Computed values

According to PBEsol, CaCd₂Sb₂ (calcium cadmium antimonide) in P3̄m1 has a lowest q = 0 optical phonon frequency ν_opt (minus sign if imaginary) of 43.75 cm-1, a coefficient of linear expansion at 300 K averaged over the three principal axes of 15.79 ppm/°C, a basal-plane linear expansion coefficient α_⊥ at 300 K of 13.11 ppm/°C, a CTE ∥ c at 300 K of 21.14 ppm/°C, an overall Grueneisen parameter (T = 300 K) of 1.464 and a constant-pressure heat capacity at 300 K of 124.20 J/(mol K). At the PBEsol+DMFT level, the Ni-Ga compound Ni₃Ga in Fm3̄m shows a γ of 9.352 mJ/(mol K²). Experiment gives Ni3Ga (Cu3Au type, Pm-3m) a Sommerfeld coefficient of 24 mJ/(mol K²). At the r2SCAN level, Hf₂ZrPd₄As₄ (hafnium zirconium palladium arsenide) in Pm shows an energy above the hull (EAH) of 0.0 meV/atom, a crystal binding energy relative to isolated atoms of 5.09 eV atom⁻¹, a DOS(E_F) of 0.09 per eV per atom, a bare electronic specific heat coefficient γ of 2.3 mJ/(mol K²), a theoretical density of 9.81 g/cc and a formation energy per atom including spin-orbit coupling of -0.873 eV atom⁻¹. According to r2SCAN, the Ti-Ir-Zn compound Ti₄Ir₂Zn₃ in C2/m has an energy above the hull (EAH) of 82 meV/atom, a crystal binding energy relative to isolated atoms of 4.67 eV atom⁻¹, a DOS(E_F) of 0.73 per eV per atom, a bare electronic specific heat coefficient γ of 15.48 mJ/(mol K²), a theoretical density of 9.19 g/cc and a formation energy per atom including spin-orbit coupling of -0.514 eV atom⁻¹. According to r2SCAN, Ta₃Sb (tantalum antimonide) in P4/mmm has an energy above the hull (EAH) of 101 meV/atom, a crystal binding energy relative to isolated atoms of 6.67 eV atom⁻¹, a DOS(E_F) of 0.51 per eV per atom, a bare electronic specific heat coefficient γ of 4.80 mJ/(mol K²), a theoretical density of 14.74 g/cc and a formation energy per atom including spin-orbit coupling of -0.078 eV atom⁻¹. Experimentally, Ta3Sb (Pm-3n) has a Sommerfeld coefficient of 4.28 mJ/(mol K²) (in a somewhat non-stoichiometric sample, from the heat capacity, on a sintered polycrystal). According to PBEsol+DMFT, CNNb₂ in P6₃/mmc has a γ of 3.480 mJ/(mol K²). According to r2SCAN+rVV10, Sr₂Pd₃InSb₄ (strontium palladium indium antimonide) in P4̄m2 has an energy above the hull (EAH) of 60 meV/atom, a crystal binding energy relative to isolated atoms of 3.83 eV atom⁻¹, a DOS(E_F) of 0.35 per eV per atom, a bare electronic specific heat coefficient γ of 8.2 mJ/(mol K²), a theoretical density of 7.49 g/cc and a formation energy per atom including spin-orbit coupling of -0.726 eV atom⁻¹. At the PBEsol+DMFT level, Ni3In in Pm-3m shows a γ of 26.688 mJ/(mol K²). In the lab, Ni3In (P63/mmc) shows a Sommerfeld coefficient of 51.6 mJ/(mol K²) (with the phonons' share taken from Ni₃Sn, at a low temperature, from the heat capacity, on a sintered polycrystal). According to r2SCAN, Nb3C2 in Fddd has an energy above the hull (EAH) of 21 meV/atom, a crystal binding energy relative to isolated atoms of 7.54 eV atom⁻¹, a DOS(E_F) of 0.54 per eV per atom, a bare electronic specific heat coefficient γ of 6.35 mJ/(mol K²) and a theoretical density of 7.66 g/cc. According to PBEsol+DMFT, PdRh2 in Immm has a γ of 15.825 mJ/(mol K²). At the r2SCAN level, the Ca-Pd-Sn compound Ca₂Pd₃Sn₂ in R3m shows an energy above the hull (EAH) of 81 meV/atom, a crystal binding energy relative to isolated atoms of 4.00 eV atom⁻¹, a DOS(E_F) of 0.58 per eV per atom, a bare electronic specific heat coefficient γ of 9.59 mJ/(mol K²), a theoretical density of 7.07 g/cc and a formation energy per atom including spin-orbit coupling of -0.714 eV atom⁻¹. According to r2SCAN+rVV10, Ag₄Sb₃Te₈ in C2/m has an energy above the hull (EAH) of 69 meV/atom, a crystal binding energy relative to isolated atoms of 2.77 eV atom⁻¹, a DOS(E_F) of 0.40 per eV per atom, a bare electronic specific heat coefficient γ of 14.2 mJ/(mol K²), a theoretical density of 7.12 g/cc and a formation energy per atom including spin-orbit coupling of -0.027 eV atom⁻¹. According to PBEsol+DMFT, HfVTe₄ (hafnium vanadium telluride) in P3̄m1 ((2,2) superlattice) has a γ of 36.144 mJ/(mol K²). At the r2SCAN level, amorphous Mo-W-B (33 at.% W and 15 at.% B, balance Mo) (remark: a learned potential made the glass) shows a lattice vibrational entropy at 300 K of 3.75 k_B per atom and a zero-point energy of 39.1 meV/atom. At the PBEsol+DMFT level, S₃SeSnV in Pm shows a γ of 26.298 mJ/(mol K²). At the r2SCAN+rVV10 level, BaBi3Sb in P-1 shows an energy above the hull (EAH) of 97 meV/atom, a crystal binding energy relative to isolated atoms of 2.95 eV atom⁻¹, a DOS(E_F) of 0.37 per eV per atom, a bare electronic specific heat coefficient γ of 4.35 mJ/(mol K²), a theoretical density of 8.42 g/cc and a formation energy per atom including spin-orbit coupling of -0.430 eV atom⁻¹. According to r2SCAN, PSiTl in R3m has an absolute entropy at 298.15 K of 94.05 J/(mol K). At the r2SCAN level, Pd5Au6 in Cmmm shows an energy above the hull (EAH) of 97 meV/atom, a crystal binding energy relative to isolated atoms of 3.74 eV atom⁻¹, a DOS(E_F) of 0.55 per eV per atom, a bare electronic specific heat coefficient γ of 14.2 mJ/(mol K²), a theoretical density of 15.06 g/cc and a formation energy per atom including spin-orbit coupling of -0.015 eV atom⁻¹. At the r2SCAN+rVV10 level, Sr₂MnGaSe₅ (strontium manganese gallium selenide) in Cmc2₁ shows an energy above the hull (EAH) of 61 meV/atom, a crystal binding energy relative to isolated atoms of 4.09 eV atom⁻¹, a DOS(E_F) of 0.37 per eV per atom, a bare electronic specific heat coefficient γ of 7.92 mJ/(mol K²) and a theoretical density of 5.14 g/cc. According to r2SCAN, TmRu₂Si₂ (thulium ruthenium silicide) in I4/mmm has an energy above the hull (EAH) of 0.0 meV/atom, a DOS(E_F) of 0.43 per eV per atom, a bare electronic specific heat coefficient γ of 5.05 mJ/(mol K²) and a theoretical density of 8.75 g/cc. According to r2SCAN+U+rVV10, Tl₂Mn(SO₄)₂·6H₂O in P2₁/c has a C_V at 50 K of 127 J/(mol K), a C_V at 100 K of 217 J/(mol K), a C_V at 200 K of 335 J/(mol K), a C_V at 298 K of 418 J/(mol K), a C_V at 600 K of 561 J/(mol K) and a C_V at 1000 K of 642 J/(mol K). At the PET-OMAD-S (machine-learned potential) level, half-Heusler TiIrAs in F-43m shows a lowest q = 0 optical phonon frequency ν_opt (minus sign if imaginary) of 189.5 cm-1, a coefficient of linear expansion at 300 K averaged over the three principal axes of 9.438 ppm/°C, an overall Grueneisen parameter (T = 300 K) of 2.109, a constant-pressure heat capacity at 300 K of 70.56 J/(mol K) and an absolute entropy at 298.15 K of 92.16 J/(mol K). According to PBEsol+DMFT, NbS2 in P-6m2 has a γ of 7.821 mJ/(mol K²). As measured, NbS2 (2H, P63/mmc) has a Sommerfeld coefficient of 18 mJ/(mol K²) (approximate value). At the r2SCAN level, the Zr-Zn-In compound Zr₄Zn₃In in P4/mmm shows an energy above the hull (EAH) of 35 meV/atom, a crystal binding energy relative to isolated atoms of 4.02 eV atom⁻¹, a DOS(E_F) of 0.47 per eV per atom, a bare electronic specific heat coefficient γ of 8.80 mJ/(mol K²) and a theoretical density of 7.28 g/cc. According to r2SCAN, Am4S7 in P-42m has an energy above the hull (EAH) of 59 meV/atom, a crystal binding energy relative to isolated atoms of 4.48 eV atom⁻¹, a DOS(E_F) of 0.80 per eV per atom, a bare electronic specific heat coefficient γ of 20.8 mJ/(mol K²), a theoretical density of 8.17 g/cc and a formation energy per atom including spin-orbit coupling of -1.813 eV atom⁻¹. According to r2SCAN, the Co-Ni-Pt compound Co₂Ni₇Pt₂ in C2/m has an energy above the hull (EAH) of 35 meV/atom, a crystal binding energy relative to isolated atoms of 4.89 eV atom⁻¹, a DOS(E_F) of 1.06 per eV per atom, a bare electronic specific heat coefficient γ of 27.5 mJ/(mol K²), a theoretical density of 12.01 g/cc and a formation energy per atom including spin-orbit coupling of -0.040 eV atom⁻¹. According to r2SCAN+rVV10, Cd4Te3Se in R3m has an entropy of lattice vibrations at 50 K of 85.6 J/(mol K), an entropy of lattice vibrations at 100 K of 177.6 J/(mol K), an entropy of lattice vibrations at 200 K of 300.0 J/(mol K), an entropy of lattice vibrations at 298 K of 376.8 J/(mol K), an entropy of lattice vibrations at 600 K of 514.4 J/(mol K) and an entropy of lattice vibrations at 1000 K of 616.0 J/(mol K). At the r2SCAN level, PtCu5Au4 in P4/mmm shows an energy above the hull (EAH) of 6 meV/atom, a crystal binding energy relative to isolated atoms of 3.97 eV atom⁻¹, a DOS(E_F) of 0.29 per eV per atom, a bare electronic specific heat coefficient γ of 6.9 mJ/(mol K²), a theoretical density of 15.12 g/cc and a formation energy per atom including spin-orbit coupling of -0.094 eV atom⁻¹. At the PBEsol+DMFT level, BaPdP₂ (barium palladium phosphide) in Cmcm shows a γ of 2.656 mJ/(mol K²). According to PBEsol+DMFT, the Nb-Ag-Co compound NbAgCo₄ in F4̄3m (lattice parameters set to NbAgCu₄ values) has a γ of 55.362 mJ/(mol K²). At the PBEsol+DMFT level, C₅Mo₂Si₂Ta in P3m1 shows a γ of 12.70 mJ/(mol K²). At the r2SCAN, harmonic level, Ru₇Si₈ (ruthenium silicide) in R3 shows an upper edge divided by lower edge of the lowest-frequency gap in the r2SCAN phonon spectrum (set to 1 without a gap) of 1.11, a vibrational zero-point energy at the r²SCAN level of 48.7 meV/atom and a S_vib(298 K, r2SCAN) of 344 J/(mol K).